* La2RuZn2 in C2/m: r2SCAN meta-GGA plasma frequency 2.73 eV, rms Fermi velocity 3.20 ×10⁵ m/s, resistivity times mean free path 23.0 ×10⁻¹⁶ Ω m², lowest plasma frequency 2.18 eV, highest plasma frequency 3.16 eV, resistivity times mean free path along best axis 18.0 ×10⁻¹⁶ Ω m²
* Ca<sub>2</sub>Ni<sub>2</sub>Cu in Immm, No. 71: r2SCAN meta-GGA volume 18 Å³/atom
* CsRbLa<sub>2</sub>O<sub>4</sub> in P-6m2, No. 187, under biaxial strain of +3% in the (0001) plane: r2SCAN+D3(BJ) static dielectric constant 23
* Ti<sub>6</sub>C<sub>3</sub>O<sub>2</sub> in C2/m, No. 12: r2SCAN meta-GGA bulk modulus 213 GPa
* Sr<sub>4</sub>AsP<sub>11</sub> in P1, No. 1, in the unit cell of Ba<sub>4</sub>AsP<sub>11</sub>: HSE06 hybrid DFT mean distance to the nearest neighbour 2.438 Å, mean distance from the Sr site to its 10 nearest neighbours 3.418 Å
* Fr2AgAuCl6 in I4/mmm: r2SCAN+rVV10 shifted to the HSE06 gap onset of direct absorption at 10 per μm 1.30 eV, efficiency of an ideal solar cell 0.5 μm thick by direct absorption 30.1 %
* TaNb<sub>2</sub>TeIBr<sub>3</sub>Cl<sub>3</sub> in Cm, No. 8: r2SCAN+rVV10 net magnetic moment 0.0 μB/atom
* Rb2KAg3Sb2 in R-3m, -1% biaxial strain in the (10-10) plane: r2SCAN meta-GGA energy relative to the unstrained cell 0.580 meV/atom, mean in-plane stress, positive in tension -0.276 GPa
* olivine-type Ca<sub>2</sub>GeO<sub>4</sub>, Cl-for-O substitution (ClO), crystallographic site 8d, x/a = 0.16, y/b = 0.54, z/c = 0.28: HSE06 hybrid DFT transition level above valence band (+1/-1) 4.10 eV, transition level below conduction band (+1/-1) 1.39 eV
* CuHgSeBr in Pmma, No. 51: r2SCAN+rVV10 volume 25 Å³/atom; vs experimental value: volume 25.45 Å³/atom (diffraction)
* C<sub>18</sub>H<sub>12</sub>FeN<sub>5</sub>O<sub>3</sub> in P2<sub>1</sub>, No. 4: r2SCAN+rVV10 formation energy -0.1 eV/atom
* Ca<sub>3</sub>Ga<sub>2</sub>N<sub>4</sub> in C2/c, No. 15, C-for-N substitution (CN), 8f lattice site located at 0.12, 0.33, 0.02: r2SCAN with HSE06 band edges transition level above valence band (0/-1) 1.14 eV, transition level below conduction band (0/-1) 2.04 eV
* La10Sn3Bi3 in P-62m: r2SCAN meta-GGA bulk modulus 49 GPa
* CdCl2-type MnCl<sub>2</sub>, T = 300 K: r2SCAN+U+rVV10 frequency below which heat is carried (50%) 57 cm-1, frequency below which heat is carried (90%) 138 cm-1
* KLaO<sub>2</sub>(10-14)/CaO(100) interface: r2SCAN+rVV10 work of separation 0.546 J/m², shortest distance across 2.49 Å, interface dipole -0.494 eV
* Ba<sub>4</sub>As in Cm, No. 8: r2SCAN+rVV10 (remark: metallic, and in good metals electrons carry most of the heat) bulk over shear modulus 2.00, longitudinal sound speed 2.48 km/s, transverse sound speed 1.36 km/s, mean sound speed 1.52 km/s, Debye temperature 123 K, minimum lattice thermal conductivity 0.21 W/(m K)